We ran r²SCAN on Ti₄TaRh₅ (P4/mmm) and found that its magnetic moment is 0.00 μB per atom.
We ran HSE06+BSE on C₅FeO₅ (C2/c) (at a pressure of 6 GPa) and found that its energy of the lowest bright exciton is 2.862 eV.
When the (100) surface of Mg3ZnO4 (Pm-3m) (ending in MgZnO2 over Mg2O2 and, on the other side, ending in Mg2O2 over MgZnO2) is calculated with r²SCAN, the mean surface energy is 1.02 J/m², the filled surface states above valence top is 0.19 eV, the empty surface states below conduction bottom is 0.59 eV and the mean tensile surface stress averaged over directions is 3.7 N/m.
When PtAgAu (P3m1) is calculated with r²SCAN, the nearest neighbours (Ag–Ag) is 2.83 Å, the nearest neighbours (Au–Au) is 2.83 Å and the nearest neighbours (Pt–Pt) is 2.83 Å.
We ran r²SCAN on NaLaMgH6 (P3) and found that its magnetic moment is 0.00 μB per atom.
We ran optB88-vdW on NaRa₂O₆Br (Fm-3m) (-1.5% equibiaxial strain in (001)) (remark: without LO-TO splitting) and found that its highest zone-center phonon is 587 cm⁻¹.
When Fm-3m LaTe(100) on top of P4/nmm PbClF(001) is calculated with r2SCAN+rVV10 with HSE06 band edges (remark: this method failed a lab check: a barrier's change between two metals on one substrate), the electron barrier is -0.152 eV and the hole barrier is 4.44 eV.
We ran r2SCAN shifted to the HSE06 gap on Sr₂YbOsO₆ (P2₁/c) and found that its refractive index at long wavelengths is 2.22, its electronic permittivity is 4.92, its refractive index at 589 nm is 2.47, its birefringence at long wavelengths is 0.133, its birefringence at 589 nm is 0.404 and its onset of direct absorption at 1 per μm is 2.37 eV.
When CsCaI₂Cl (P4/mmm) is calculated with r2SCAN+rVV10, the distance to the next valence band is 0.22 eV.
We ran r²SCAN on PdPt₃Ge₂ (Pmc2₁) and found that its mean Bader basin volume (Pd) is 15.8 Å³, its mean Bader basin volume (Pt) is 18.0 Å³ and its mean Bader basin volume (Ge) is 11.7 Å³.
We ran r2SCAN+rVV10 on Sr₂N (R-3m) and found that its resistivity times mean free path along worst axis is 254 ×10⁻¹⁶ Ω m².
We ran r2SCAN+rVV10 on Ho₂Te₃ (Fddd) and found that its elastic constant (C11) is 60.5 GPa, its elastic constant (C12) is 16.5 GPa, its elastic constant (C13) is 26.4 GPa, its elastic constant (C22) is 88.7 GPa, its elastic constant (C23) is 13.4 GPa and its elastic constant (C33) is 75.3 GPa.
We ran r²SCAN on VIrAl₂ (Fm-3m) and found that its site moments (V) is 2.26 μB and its site moments (Ir) is 0.13 μB.
We ran r2SCAN+rVV10 shifted to the HSE06 gap on CmTeI (Pmmn) and found that its calculated onset above band gap is 0.28 eV, its onset of direct absorption at 10 per μm is 2.67 eV, its direct absorption at 589 nm is 0.00 per μm and its efficiency of an ideal solar cell 0.5 μm thick by direct absorption is 10.3 %.
We ran DFT-LDA on the (110) W₂IrPt surface (P4/mmm) (9.6 Å thick layer) (remark: doubtful) and found that its density of states within about 0.2 eV of the Fermi level is 0.888 states/eV per atom.
We ran r²SCAN on In₂MoTeO₈ (Cmmm) and found that its calculated band gap is 0.00 eV.
When MgV2Ga4 (I4/mmm) is calculated with AM05, the density of states within about 0.2 eV of the Fermi level is 0.531 states/eV per atom.
When I4/mmm In(001) on top of Fd-3m C(100), lattice match 4 is calculated with r2SCAN+rVV10 with HSE06 band edges (remark: this method failed a lab check: a barrier's change between two metals on one substrate), the electron barrier is 4.18 eV and the hole barrier is 1.13 eV. Experimentally, In on C (diamond) has a Schottky barrier for holes of 0.81 eV ((001) face, hydrogen-terminated surface, I-V).
We ran HSE06 + SOC on holes in Sr3SnTe4 (P4/mmm) and found that its Seebeck coefficient at 300 K (doping 1e+18 per cm³) is 415 μV/K, its Seebeck coefficient at 300 K (doping 1e+19 per cm³) is 218 μV/K, its Seebeck coefficient at 300 K (doping 1e+20 per cm³) is 51 μV/K and its Seebeck coefficient at 300 K (doping 1e+21 per cm³) is 53 μV/K.
We ran r²SCAN on the (20-1) Fe₈Co₂Ga surface (C2/m) and found that its work function is 4.59 eV.
When LaHBrCl (R3m) is calculated with r2SCAN+rVV10, the hole mass (in the ab plane) is 2.1 m_e and the hole mass (along c) is 5.0 m_e.
We ran derived from Boltzmann transport at a constant relaxation time (r2SCAN's bands fitted to HSE06's, with spin-orbit coupling), and from Boltzmann transport with scattering in proportion to the density of states (r2SCAN's bands fitted to HSE06's, with spin-orbit coupling) on Sn3Ge (Pna21) (temperature: 300, bands: hse06) and found that its Seebeck coefficient without doping at 300 K on which both models agree is -71 μV/K.
When PbSnTe2 (R3m) is calculated with HSE06 + SOC, the undoped conductivity over relaxation time (a, 600 K) is 1.5 ×10¹⁸ per Ω m s, the undoped conductivity over relaxation time (a, 900 K) is 4.6 ×10¹⁸ per Ω m s, the undoped conductivity over relaxation time (c, 600 K) is 1.8 ×10¹⁸ per Ω m s and the undoped conductivity over relaxation time (c, 900 K) is 6.0 ×10¹⁸ per Ω m s.
We ran r²SCAN on Y₂CoPt (Pmc2₁) and found that its states at the Fermi level per eV per atom of its element (Y 4d) is 0.57, its states at the Fermi level per eV per atom of its element (Co 3d) is 0.54 and its states at the Fermi level per eV per atom of its element (Pt 5d) is 0.13.
We ran r²SCAN on NiPtF6 (R-3) and found that its volume is 11.9 Å³ per atom. When it is measured, the volume is 12.00 Å³/atom (diffraction).
We ran r²SCAN on NaBi7Cu7TcO8Se8 (Pm) and found that its volume is 17.8 Å³ per atom.
We ran r²SCAN on NaZnHSe (R-3m) and found that its highest phonon frequency is 1676 cm-1, its mean phonon frequency is 343 cm-1, its Debye temperature of the mean phonon frequency is 659 K, its widest phonon gap is 872 cm-1, its zero point energy is 63.9 meV/atom and its isochoric specific heat at 298 K is 0.475 J/(g K).
When RbLi6(BO3)2F (Pnma) is calculated with r²SCAN, the mean Bader basin volume (Rb) is 26.7 Å³, the mean Bader basin volume (Li) is 2.9 Å³, the mean Bader basin volume (B) is 1.7 Å³, the mean Bader basin volume (O) is 17.1 Å³ and the mean Bader basin volume (F) is 19.0 Å³.
We ran r²SCAN on the (31-2) surface of La3BiO3 (C2/m) and found that its surface energy is 0.62 J/m².
When P on Se's site in CdZn2Se3 (Cc) is calculated with the study of a defect (r2SCAN+rVV10, along one configuration coordinate), the width of the defect's emission band at half its height, at 300 K is 0.27 eV and the defect's Huang-Rhys factor is 10.1.
When BaGa4Si3 (P4/mmm) is calculated with vdW-DF-C09, the formation energy is -0.20 eV per atom.
We ran r2SCAN+rVV10 with HSE06 band edges on I-42d CdGeAs2(110) on P4/mmm K2PtCl4(001) and found that its valence offset (film less substrate) is -0.10 eV and its conduction offset (film less substrate) is -2.71 eV.